{"formula": "AlScGe(130) surface", "sg": "Cmcm", "xc": "r2SCAN meta-GGA", "E_vac − E_F [eV]": 4.15}
{"formula": "Fe2P", "sg": "P-62m", "case": "(11-21) surface, slab: large", "xc": "RPBE", "F adsorption energy (RPBE) [eV]": -0.48}
{"formula": "SiGe (Ge fraction 0.28125)–SiSn (Sn fraction 0.09375) heterointerface, coherently strained to (001)-oriented Si", "xc": "HSE06+SOC", "conduction band step from Si0.71875Ge0.28125 to Si0.90625Sn0.09375 [eV]": -0.120, "calculated E_g(Si0.71875Ge0.28125) [eV]": 0.915, "calculated E_g(Si0.90625Sn0.09375) [eV]": 0.693}
{"formula": "Bi3Sb2Te2", "sg": "C2/m", "xc": "r²SCAN+rVV10", "imaginary part of the interband dielectric function at 0.5 eV": 20, "imaginary part of the interband dielectric function at 0.75 eV": 13, "imaginary part of the interband dielectric function at 1 eV": 12, "imaginary part of the interband dielectric function at 1.25 eV": 19, "imaginary part of the interband dielectric function at 1.5 eV": 33, "imaginary part of the interband dielectric function at 2 eV": 35}
{"formula": "As4S3Te3", "sg": "Cm", "xc": "r²SCAN+rVV10", "atomic volume [Å3/atom]": 25.3}
{"formula": "Mn9Zn2O13", "sg": "P-1", "xc": "r²SCAN+U", "conduction-band density-of-states effective mass [mₑ]": 4.3, "N_c at 300 K [cm⁻³]": 2.2e+20, "energy distance to the next-lowest conduction band with the same spin orientation [eV]": 0.45, "hole effective mass m_h* [mₑ]": 2.8, "m_dh* [mₑ]": 5.1, "hole effective density of states (Nv) at 300 K [cm⁻³]": 2.9e+20}
{"formula": "AgYCa2S4", "sg": "P2/m", "xc": "r2SCAN meta-GGA", "ε_inf": 5.59, "lattice contribution to the static dielectric constant": 13.4, "optical refractive index": 2.36, "birefringence magnitude": 0.054, "normal-incidence reflectance below the band gap": 0.164, "electronic part of the polarisability (α_el) [Å³ per formula unit]": 25.7}
{"formula": "ZrNaPO5", "sg": "C2/c", "xc": "HSE06+BSE", "lowest direct exciton binding energy [eV]": 1.439, "energy of the first bright exciton [eV]": 4.877, "threshold energy for strong absorption (10 per micrometer) [eV]": 4.737, "optical reflectance for 589 nm light [%]": 9.748, "refractive index at 589 nm": 1.908}
{"formula": "Ta7La8PO32(110) surface", "sg": "P1", "xc": "r2SCAN meta-GGA", "γ_surf [J/m²]": 0.94}
{"formula": "CsLiUTe3", "sg": "Cmcm", "xc": "r²SCAN+rVV10", "calculated energy band gap [eV]": 0.30}
{"formula": "MoW", "sg": "Fd-3m", "xc": "r2SCAN meta-GGA", "highest phonon frequency ω_max [cm^-1]": 257, "phonon band centre [cm^-1]": 182, "first-moment Debye temperature [K]": 349, "width of the largest phonon bandgap [cm^-1]": 0, "zero-point vibrational energy [meV per atom]": 33.9, "specific isochoric heat capacity c_v at T = 298 K [kJ/(kg K)]": 0.167}
{"formula": "Al5Mn", "sg": "P21/m", "case": "neutral aluminum vacancy (V_Al) (site 4 of 4), 36-atom cell, Al-rich", "xc": "DFT (PBEsol)", "remark": "doubtful: the cells may be in different spin or electronic states, so their differences needn't come from the stated change", "formation energy E_f [eV]": 2.08}
{"formula": "CoSrPH", "sg": "P4/nmm", "xc": "r2SCAN meta-GGA", "free-carrier plasma energy without interband screening [eV]": 3.42, "minimum unscreened ħω_p over polarizations [eV]": 0.33, "lowest volume plasmon energy E_p [eV]": 15.54, "solar absorptance α_s (opaque) [%]": 62, "daylight transmission at 10 nm thickness [%]": 52, "spectral width of the indefinite-permittivity range [eV]": 0.64}
{"formula": "Ni3Mo", "sg": "Pm-3n", "measured": "Ni3Mo (Pmmn): volume = 11.90 Å³/atom (diffraction)", "xc": "EAM (force field)", "atomic volume [Å3/atom]": 12.5}
{"formula": "P31c Si3N4(10-10) on Fm-3m Ir(100), which rearranged", "xc": "r²SCAN+rVV10", "remark": "this method missed its lab check", "film's out-of-plane static permittivity": 7.84}
{"formula": "GaLiK2F6", "sg": "Fm-3m", "case": "at 7.5 GPa", "xc": "revPBE0", "calculated direct band gap [eV]": 10.38}
{"formula": "As2SO6", "sg": "P21212", "case": "selenium on the arsenic site (Se_As), in the growth that favours it most", "xc": "r²SCAN+rVV10 with HSE06 band edges", "formation energy (charge +1, Fermi level at VBM) [eV]": -1.40, "formation energy (charge 0, Fermi level at VBM) [eV]": 1.14, "formation energy (charge -1, Fermi level at VBM) [eV]": 3.77, "formation energy (charge -2, Fermi level at VBM) [eV]": 7.91, "formation energy (charge -3, Fermi level at VBM) [eV]": 11.01}
{"formula": "GaRh6Fe", "sg": "C2/m", "xc": "r2SCAN meta-GGA", "remark": "metallic, and in good metals electrons carry most of the heat", "K/μ": 2.28, "longitudinal elastic wave velocity (v_l) [km/s]": 5.82, "shear-wave speed c_s [km/s]": 3.06, "Debye velocity [km/s]": 3.43, "Debye temperature T_D [K]": 427, "minimum phonon thermal conductivity [W m-1 K-1]": 1.2}
{"formula": "Zr3MnRh2", "sg": "Cmmm", "xc": "r2SCAN meta-GGA", "μ_Mn [μB]": 3.30}
{"formula": "IrW7", "sg": "C2/m", "xc": "HSE06 hybrid DFT", "atomic volume [Å3/atom]": 15.6}
{"formula": "GaV2Ti2", "sg": "C2/m", "xc": "r2SCAN meta-GGA", "magnitude of the V quadrupole coupling constant [MHz]": 3.37, "max. NQR freq. (V) [MHz]": 0.721, "Ga-site V_zz [×10²¹ V/m²]": 8.58, "η of the EFG at Ga": 0.26, "magnitude of the Ga quadrupole coupling constant [MHz]": 35.5, "max. NQR freq. (Ga) [MHz]": 17.9}
{"formula": "BeRbCl3", "sg": "Cmc21", "xc": "HSE06 hybrid DFT", "calculated energy band gap [eV]": 6.91}
{"formula": "Li5TaO5", "sg": "C2/m", "case": "Co on Li's site, site 4i at 0.29 0 0.15", "xc": "r²SCAN with HSE06 band edges", "(+/0) defect level above the top of the valence band [eV]": 3.83, "(+/0) defect level below the bottom of the conduction band [eV]": 1.54, "(0/−) defect level above the top of the valence band [eV]": 4.58, "(0/−) defect level below the bottom of the conduction band [eV]": 0.78, "(−/2−) defect level above the top of the valence band [eV]": 4.98, "(−/2−) defect level below the bottom of the conduction band [eV]": 0.39}
{"formula": "Mn2B", "sg": "I4/mcm", "case": "+1% biaxial strain in the (100) plane", "xc": "DFT (PBEsol)", "lowest ω_opt(Γ) (< 0 if imaginary) [cm^-1]": 228.9}
{"formula": "IrY6Cl10", "sg": "P-1", "xc": "r²SCAN+rVV10", "net spin moment [μ_B/atom]": 0.06}
{"formula": "γ-Ti3O5", "measured": "Ti3O5 (C2/m): band gap = 0.14 eV", "xc": "HSE06 hybrid DFT", "calculated minimum vertical gap between the valence and conduction bands [eV]": 0.79}
{"formula": "Sn2CaSrTe4", "sg": "P2/m", "xc": "r²SCAN+rVV10", "heat of formation [eV/atom]": -1.07}
{"formula": "NiLa2B10", "sg": "Pbam", "xc": "r2SCAN meta-GGA", "heat of formation [eV/atom]": -0.62}
{"formula": "SnSiS4", "sg": "I-4", "xc": "AFQMC", "cohesive energy [eV/atom]": 3.986}
{"formula": "TlPdLa", "sg": "P-62m", "xc": "r2SCAN meta-GGA", "average on-site force constant of La [N/m]": 74, "average on-site force constant of Pd [N/m]": 53, "average on-site force constant of Tl [N/m]": 76}
{"formula": "ScNa2F5", "sg": "Cmcm", "xc": "HSE06 hybrid DFT", "calculated minimum vertical gap between the valence and conduction bands [eV]": 8.78, "calculated band gap in the presence of spin-orbit coupling [eV]": 8.78}
{"formula": "Cr2CoB2", "sg": "Cmmm", "xc": "r2SCAN meta-GGA", "Cr 3d PDOS at E_F (states/eV/Cr atom)": 0.79, "Co 3d PDOS at E_F (states/eV/Co atom)": 0.43, "B 2p PDOS at E_F (states/eV/B atom)": 0.053}